First-principles data

formula, space group, system, method, remark, result, experiment
GaLaBa2Se5, "P-1, #2", -, r2SCAN+rVV10, -, occupied Ga 4s band centre relative to the VBM -6.97 eV; n(Ga 4p) per atom summed over filled states 1.9; n(Se 4p) per atom summed over filled states 4.9; occupied Se 4p band centre relative to the VBM -1.50 eV, -
Co15V2Y2, "R-3m, #166", -, r²SCAN, -, DOS spin polarization at EF -51 %, -
IrCo2Hf3, "Cmmm, #65", -, r²SCAN, -, main component Vzz of the EFG tensor at Co -0.76 ×10²¹ V/m²; ηQ(Co) 0.17; size of the Co NMR quadrupolar coupling CQ 7.74 MHz; Co NQR frequency ν_NQR (highest line) 1.65 MHz, -
amorphous Al0.56Si0.44O0.79N0.62, -, -, r2SCAN+rVV10, a learned potential made the glass, mass per unit volume 3.007 g/cc; Young's modulus 181.033 GPa; cation coordination number (mean) 4.233; average bond distance 1.786 Å; formation energy -2.210 eV atom⁻¹, -
Ti3Mn2Pt, P4/mmm, -, r²SCAN, -, mean Bader charge on titanium atoms 1.27 e; mean Bader charge on manganese atoms -1.14 e; mean Bader charge on platinum atoms -1.52 e, -
Pnma Co2Si(001) on F-43m CdSe(110), -, -, r2SCAN+rVV10, -, shortest interfacial contact distance 2.31 Å; potential step due to the interface dipole 0.15 eV, -
Sr0.625Ba0.375Gd2O4, Pnma, random alloy, r²SCAN, -, enthalpy of formation -3.49 eV atom⁻¹, -
Zr5SiSb3, "P6_3/mcm, #193", -, r²SCAN, -, room-temperature resistivity 56.0 micro-ohm cm, -
Zn3STe2, "I2_12_12_1, #24", -, PET-OMat-S (machine-learned potential), -, bulk modulus B0 53 GPa, -
CrMn3Co4, I4/mmm, -, r²SCAN, -, wavelength of the reflectance dip 510 nm; reflectivity at the dip 51 %, -
tin, "C2/m, #12", -, GGA-PBEsol, -, V/N 36.3 Å^3/atom, "Sn (I41/amd): volume 27.06 Å³/atom (298 K, diffraction)"
NaYPO4F, "C2/m, #12", "Cl on the O site, Wyckoff site 4i, x = 0.24, y = 0, z = 0.99", r2SCAN with HSE06 band edges, -, charge-state transition level (+/-) referenced to the VBM 4.84 eV; charge-state transition level (+/-) under the CBM 2.67 eV, -